Computed values

We ran PET-OMAD-S (machine-learned potential) on platinum monoxide (PtO) [P4₂/mmc, tetragonal] and found that its entropy at 298.15 K is 44.26 J/(mol K).
We ran r²SCAN on D019 titanium trialuminide (TiAl3) and found that its entropy at 298.15 K is 91.12 J/(mol K). As measured, TiAl3 (I4/mmm) has a standard entropy of 94.56 J/(mol K) (298 K).
We ran GGA-PBEsol on Ga₃As₂Sb [P3m1, trigonal] and found that its entropy at 298.15 K is 211.86 J/(mol K).
When K4CdP2 [R-3m] is calculated with GGA-PBEsol, the entropy at 298.15 K is 298.06 J/(mol K).
We ran PET-OMAD-S (machine-learned potential) on WZ indium(III) phosphide (InP) and found that its entropy at 298.15 K is 65.14 J/(mol K). Measurements on InP (F-43m) find a standard entropy of 59.8 J/(mol K) (298.15 K, evaluated compilation).
We ran GGA-PBEsol on alpha-boron (B) [R3̄m, rhombohedral] and found that its entropy at 298.15 K is 5.286 J/(mol K). As measured, B (β, R-3m) has a standard entropy of 5.86 J/(mol K) (298.15 K).
When Mg₂CdO₃ [P3̄m1, trigonal] is calculated with GGA-PBEsol, the entropy at 298.15 K is 114.30 J/(mol K).
When hexagonal lanthanum(III) oxide (La2O3) [P3̄m1, trigonal] is calculated with r²SCAN, the entropy at 298.15 K is 130.50 J/(mol K). As measured, it has a standard entropy of 128.1 J/(mol K) (298 K).
When InO [I4/mmm] is calculated with GGA-PBEsol, the entropy at 298.15 K is 50.68 J/(mol K).
When MgRh2Al [P4/mmm] is calculated with GGA-PBEsol, the entropy at 298.15 K is 104.64 J/(mol K).
We ran r²SCAN on scandium oxysulfide (Sc2O2S) [P3̄m1, trigonal] and found that its entropy at 298.15 K is 90.90 J/(mol K). Experimentally, Sc2O2S (hexagonal, P63/mmc) has a standard entropy of 90.8 J/(mol K) (298 K).
We ran PET-OMAD-S (machine-learned potential) on KMgSb [P4/nmm, tetragonal] and found that its entropy at 298.15 K is 119.52 J/(mol K).
We ran GGA-PBEsol on TaPt₂ [I4/mmm, tetragonal] and found that its entropy at 298.15 K is 127.56 J/(mol K).
We ran PET-OMAD-S (machine-learned potential) on TaAl [P6₃/mmc, hexagonal] and found that its entropy at 298.15 K is 60.28 J/(mol K).
We ran r²SCAN on platinum silicide (PtSi) [P4/nmm, tetragonal] and found that its entropy at 298.15 K is 61.66 J/(mol K).
We ran r²SCAN on B₂CSe [I4̄2d, tetragonal] and found that its entropy at 298.15 K is 40.68 J/(mol K).